| formula | symmetry | system | experimental value | functional | remark | result |
|---|---|---|---|---|---|---|
| Al2AsP | P-4m2 | - | - | PBE | - | m$_h$* (harmonic average over directions) 0.280 m_e; energy relative to the composition-weighted average of AlAs and AlP in their F$\bar{4}$3m forms 8.237 meV/atom |
| orthorhombic BaFe$_2$O$_4$ | Cmc2$_1$, no. 36 | - | - | r2SCAN | - | net spin moment 0.00 μB/atom |
| AcP | Fm-3m | - | - | HSEsol | - | theoretical band gap E$_g$ 0.42 eV |
| Li3AsSe4 | I-42m | - | - | r2SCAN | - | E$_f$ -0.83 eV atom⁻¹ |
| ScCo3B2 | P6/mmm | - | - | r2SCAN | - | E$_f$ -0.46 eV atom⁻¹ |
| 2H delafossite AgCoO$_2$ | - | - | - | r2SCAN+rVV10 | - | mass density 7.68 g/cm3; energy relative to the most stable decomposition products -107 meV/atom; cohesive energy of the solid 4.50 eV atom⁻¹ |
| trigonal Ag$_2$SeO$_4$ | P31m, no. 157 | - | - | r2SCAN | - | electron band mass 0.41 m_e |
| hexagonal TiNbN$_2$ | P$\bar{6}$m2, no. 187 | - | - | r2SCAN | - | frequency of the lowest Γ-point optical mode (negative values denote imaginary frequencies) 188.2 1/cm; basal-plane ρ$_e$-ph at 300 K 57.35 μΩ-cm; c-axis electron-phonon resistivity at 300 K 120.2 μΩ-cm; electron-phonon coupling constant λ 0.795; electron mean free path (EMFP) at 300 K 2.465 nm |
| rhombohedral Rh$_3$TlPbS$_2$ | R$\bar{3}$m, no. 166 | - | - | r2SCAN | - | net spin moment 0.00 μB/atom |
| tetragonal BeAl$_2$Te$_4$ | I$\bar{4}$2m, no. 121 | (103) surface plane | - | HSE06, with the vacuum from r2SCAN+rVV10 | - | surface ionisation energy calculated with HSE06 6.02 eV; surface hybrid-functional (HSE06) electron affinity at the most stable facet 4.16 eV |
| rhombohedral ScZnInO$_4$ | R3m, no. 160 | - | - | PBEsol | - | theoretical band gap E$_g$ 1.83 eV |
| cubic Y$_3$InO | Pm$\bar{3}$m, no. 221 | - | - | PBEsol | - | resistivity of a square wire of width 8 nm at 300 K 36.4 μΩ-cm |
| NbMoN2 | Pmm2 | - | - | PBEsol | - | frequency of the lowest Γ-point optical mode (negative values denote imaginary frequencies) 202.8 1/cm; electron-phonon coupling constant λ 0.479; electron mean free path (EMFP) at 300 K 6.866 nm |
| orthorhombic CdCl$_2$ | Pnnm, no. 58 | - | CdCl2 (R-3m): volume 24.94 Å³/atom (diffraction) | PBEsol | - | average volume per atom 24.4 Å3/atom |
| monoclinic Cd$_3$(AsO$_4$)$_2$ | C2, no. 5 | - | - | r2SCAN | - | bulk modulus K 86 GPa |
| tetragonal TiCoCu$_2$ | P4mm, no. 99 | - | - | PBEsol | - | frequency of the lowest Γ-point optical mode (negative values denote imaginary frequencies) 156.3 1/cm |
| Ca2Mg3Al | P63/mmc | - | - | r2SCAN, for the best-conducting or the mean polarisation | - | E$_{pl}$ of the lowest plasmon mode (best-conducting or average polarization) 10.79 eV |
| Fe3PtNi3 | R3m | -2.4% biaxial strain in the (0001) plane | - | LDA | - | theoretical band gap E$_g$ 0.00 eV |
| orthorhombic Mg$_4$H$_5$F$_3$ | Imm2, no. 44 | - | - | PBEsol | - | mean bond length at the H site for 3-fold coordination 1.951 Å |
| hexagonal MoC$_2$ | P6/mmm, no. 191 | lattice parameters set to MoB$_2$ values | - | PBEsol | - | electronic density of states near the Fermi level (within about 0.2 eV) 0.678 states/eV per atom; ⟨v$_F$⟩ 6.064 10⁵ m/s; direction-averaged ω$_p$ 10.33 eV; unscreened plasma energy in the basal plane 10.64 eV; intraband plasma energy for polarisation parallel to the c axis 9.663 eV; directionally averaged resistivity–mean free path product 3.477 10⁻¹⁶ Ω m² |
| W2RhAl5 | P4/mmm | - | - | PET-MAD-S 1.6 (machine-learned potential) | - | frequency of the lowest Γ-point optical mode (negative values denote imaginary frequencies) 58.96 1/cm |
| cubic MgNiAs | F$\bar{4}$3m, no. 216 | - | - | anisotropic Eliashberg theory in PBEsol | - | superconducting critical temperature T$_c$ (anisotropic Migdal–Eliashberg) 0.6 K |
| YTlS2 | R-3m | - | - | PBEsol | - | VRH shear modulus G 29.41 GPa; Young's modulus (Voigt–Reuss–Hill average) 74.12 GPa; C$_{11}$ 92.36 GPa; C$_{12}$ 26.57 GPa; C$_{13}$ 33.90 GPa |
| AgAlTe2 | I-42d | - | - | PET-OMAD-S (machine-learned potential) | - | bulk modulus K 47 GPa |
| tetragonal Zn$_2$NCl | P$\bar{4}$m2, no. 115 | - | - | r2SCAN+rVV10 | - | net spin moment 0.00 μB/atom |
| orthorhombic LaTiTaO$_6$ | P2$_1$2$_1$2$_1$, no. 19 | - | - | r2SCAN | - | maximum longitudinal piezoelectric stress coefficient 0.21 C/m2; maximum longitudinal piezoelectric strain coefficient 1.2 pC/N; largest g$_{33}$ over all crystal orientations 2.6 mV m/N; highest piezoelectric charge constant in shear 5.3 pC/N; d$_h$ 0.0 pC/N; maximum thickness-mode coupling k_t² for longitudinal bulk acoustic waves 0.0 % |
| hexagonal LaB$_3$N$_4$ | P$\bar{6}$2c, no. 190 | - | - | r2SCAN | - | average volume per atom 9.2 Å3/atom |
| monoclinic CsAl$_2$S$_3$Br | C2, no. 5 | - | - | HSE06 | - | theoretical direct band gap 4.82 eV |
| hcp Cd | - | -1.5% equibiaxial strain in (10$\bar{1}$0) | - | r2SCAN | doubtful | electronic density of states near the Fermi level (within about 0.2 eV) 0.215 states/eV per atom; strain energy 3.150 meV/atom |
| monoclinic Pd$_3$F$_8$ | C2/m, no. 12 | - | - | r2SCAN | - | maximum local moment m$_{max}$ 1.19 Bohr magnetons; saturation magnetisation μ_0M_s 0.00 T |
| Bi$_2$Te$_2$Se | - | two-dimensional (2D) nanosheet, in-plane strain ε$_{xx}$ = ε$_{yy}$ = -1% | - | HSE06 | - | ionization potential (IP) 5.72 eV |
| rhombohedral KIrS$_2$ | R$\bar{3}$m, no. 166 | - | - | PBE | - | average volume per atom 20.3 Å3/atom |